First-principles data

r2SCAN+DMFT at 600 K gives orthorhombic Hf4VO8 (space group Pmmn) (double counting: following, bands: r2scan, kelvin: 600) a magnetic-ion character at the poorer band edge in DMFT, set to 0 if gapless or if a wide band determines the gap of 0.00 %.

r2SCAN with HSE06 band edges gives an IrSi/ZnS(110) Schottky junction (remark: this method failed a lab check: a barrier's change between two contacts on one III–V crystal; this method failed a lab check: a barrier's change between two nitrides or other such compounds on Si or Ge) an n-type SBH of 1.66 eV and a p-type SBH of 1.70 eV.

DFT (PBEsol) gives triclinic V2AlGa2 (space group P1) an average DOS within approximately ±0.4 eV of the Fermi level of 0.510 states/eV per atom and a mixing enthalpy with respect to C2/m V2Al3 and C2/m V2Ga3 of -4.995 meV/atom.

r2SCAN + SOC predicts that electrons as charge carriers in rhombohedral Sr3(BO3)2 (space group R-3c) has a S (600 K, doping 1e+18 cm⁻³) of -491 μV/K, a S (600 K, doping 1e+19 cm⁻³) of -295 μV/K and a S (600 K, doping 1e+20 cm⁻³) of -122 μV/K.

r2SCAN meta-GGA gives kalsilite (KAlSiO4) (space group P63) a volume of 14.4 Å3/atom. Measurements on KAlSiO4 (P63) find a volume of 14.35 Å³/atom (diffraction).

r2SCAN+rVV10 gives the tetragonal In4Sb3Se(101) surface (space group I-42m) (Se termination above In and, on the other side, In termination above Sb and In) a γ_avg of 0.40 J/m² and a directionally averaged mean tensile surface stress f of 1.3 N/m.

r2SCAN+rVV10 predicts that tetragonal ordered HgTe0.75S0.25 (space group P-4m2) (remark: with most of the surface rearranged) has an elongation of the equilibrium crystal habit of 1.15, a flatness of the equilibrium crystal shape of 1, a fractional area of the dominant set of symmetry-equivalent faces on the Wulff polyhedron of 56 %, an average surface energy γ_avg of the Wulff particle of 0.22 J/m² and an E_form (5 nm NP) of -0.089 eV/atom.

HSE06 hybrid DFT predicts that rhombohedral ordered Sr0.25Ca0.75O (space group R-3m) has a theoretical band gap of 5.04 eV.

DFT (PBEsol) gives tetragonal MgSc2Pd3 (space group P4/mmm) (+3.6% uniaxial deformation along [110]) a frequency of the lowest Γ-point optical mode (negative values denote imaginary frequencies) of 76.58 cm⁻¹.

r2SCAN meta-GGA predicts that trigonal Ta3Mn8Si (space group P3m1) has a Fermi-level density of states of 0.71 per eV per atom.

r2SCAN meta-GGA predicts that tetragonal Cr8Ru (space group I4/mmm) has a B_0 of 129 GPa.

r2SCAN meta-GGA predicts that Zr4CuGa (space group P4/mcc) has a magnetization of 0.086 T and a spin polarization ratio at the Fermi level of 3 %.

r2SCAN meta-GGA predicts that Ti4WRh3 (space group P4/mmm) has a Fermi-level density of states of 0.81 per eV per atom.

r2SCAN meta-GGA gives CaRhAl11 (space group C2/m) an E_form of -0.27 eV/atom.

r2SCAN meta-GGA predicts that monoclinic PdAuSn6 (space group C2/m) has a volume of 27.1 Å3/atom.

r2SCAN+U gives tetragonal Cr3O4 (space group I41/amd) (temperature: 300 K) a phonon thermal conductivity (κ_ph) of 17 W/m-K, a phonon thermal conductivity of the isotopically pure crystal of 17 W/m-K, a phonon thermal conductivity κ_ph in grains of size 100 nm of 8.1 W/m-K, a lattice thermal diffusivity of 5.9 mm²/s, a constant-volume volumetric heat capacity ρc_v of 2.95 MJ/(m³ K) and a heat-capacity-weighted anharmonic phonon linewidth as a percentage of frequency of 1.4.

r2SCAN meta-GGA gives rhombohedral Rb2Na2HgAs2 (space group R-3m) (at the lattice parameters of K2Na2HgAs2) a frequency of the lowest Γ-point optical mode (negative values denote imaginary frequencies) of 21.85 cm⁻¹.

r2SCAN+D3(BJ) predicts that rhombohedral Lu2CCl2 (space group R-3m) (at 3 GPa) has a volume of 19.0 Å3/atom.

r2SCAN meta-GGA predicts that Sr5Pt4 (space group Pnma) (remark: metallic, and in good metals electrons carry most of the heat) has a B/G of 1.96, a compressional wave velocity of 2.92 km s⁻¹, a v_t of 1.61 km s⁻¹, a v_m of 1.79 km s⁻¹, a Debye temperature θ_D of 176 K and a κ_min of 0.37 W/m-K.

r2SCAN meta-GGA gives Ag6TcF12 (space group R-3) a volume of 15.0 Å3/atom.

DFT (PBEsol) gives Na3F2Cl (space group P-3m1) (remark: doubtful) a reciprocal of the direction-averaged inverse hole effective mass of 1.136 m₀.

r2SCAN meta-GGA gives trigonal Ba3Ga2HfO8 (space group P-3m1) an electron effective mass for density of states calculations of 0.43 m₀, a conduction band effective density of states N_c at 300 K of 7.1e+18 cm^-3, a CB1–CB2 separation of 0.49 eV, a hole mass of 5.1 m₀, a hole density-of-states effective mass of 6.9 m₀ and an effective valence band density of states (300 K) of 4.6e+20 cm^-3.

HSE06 hybrid DFT gives a H_i center in Si a metastable E(+/0) - E_VBM of 0.95 eV, a metastable E_CBM - E(+/0) of 0.20 eV, a metastable E(0/−) - E_VBM of 0.64 eV and a metastable E_CBM - E(0/−) of 0.50 eV.

r2SCAN + SOC predicts that electrons as charge carriers in monoclinic Cu2TiS3 (space group C2/m) (remark: The undoped crystal's own electrons and holes change the coefficient by 10 μV/K or more up to 10¹⁹ per cm³ at 600 K and up to 10²⁰ at 900 K, and the second set's often at heavier doping and lower temperature too. Those values, of which some even have their sign reversed, hang on the gap, and on giving electrons and holes the same relaxation time. r2SCAN usually makes a gap too narrow) has a S (600 K, doping 1e+19 cm⁻³) of -272 μV/K, a S (600 K, doping 1e+20 cm⁻³) of -262 μV/K and a S (600 K, doping 1e+21 cm⁻³) of -69 μV/K.

r2SCAN+rVV10 predicts that ZrTe2 (space group C2/m) has a total DOS at the Fermi energy calculated with SOC of 0.15 per eV per atom.

PET-OMat-S (machine-learned potential) gives cubic Cr23C6 (space group Fm-3m) an E_form of -0.11 eV/atom. Measurements on Cr23C6 (Fm-3m) find a formation enthalpy of -87.2 kcal/mol (298 K).

r2SCAN meta-GGA gives tetragonal SrCoAuP (space group P4/nmm) a magnitude of the Co quadrupole coupling constant of 26.4 MHz, a highest zero-field quadrupole resonance frequency of the Co nuclei of 5.65 MHz and a P quadrupolar asymmetry parameter η_Q of 0.00.

r2SCAN+U predicts that monoclinic K2InNpCl6 (space group C2/m) has a Np local moment of 3.70 μB.

r2SCAN meta-GGA predicts that tetragonal CaMgZnGa2 (space group I-4m2) has an ε_2 at 3 eV excluding the intraband (Drude) term of 11 and an ε_2 at 5 eV excluding the intraband (Drude) term of 5.0.

r2SCAN + SOC gives electrons as charge carriers in monoclinic RbVO2(SeO4)·3H2O (space group P21) a S (300 K, doping 1e+18 cm⁻³) of -742 μV/K, a S (300 K, doping 1e+19 cm⁻³) of -544 μV/K, a S (300 K, doping 1e+20 cm⁻³) of -346 μV/K and a S (300 K, doping 1e+21 cm⁻³) of -150 μV/K.

optB88-vdW predicts that the monoclinic CsSnFBr2(010) surface (space group P21/m) (10.9-Å-thick slab) has a surface electron affinity χ of 2.61 eV.

r2SCAN meta-GGA predicts that monoclinic Ca3Ga3Al (space group C2/m) (remark: metallic, and in good metals electrons carry most of the heat) has a B/G of 1.53, a compressional wave velocity of 5.02 km s⁻¹, a v_t of 2.97 km s⁻¹, a v_m of 3.29 km s⁻¹, a Debye temperature θ_D of 338 K and a κ_min of 0.73 W/m-K.